Q: What cell volume V has been measured for KCaI3 (Cmcm, Z = 4)?
A: 800.8 Å³.

Task: give the experimental result for Cs8Ga5H15 (Fd-3, Z = 8, 298 K, diffraction).
Answer: cell volume V 5192 Å³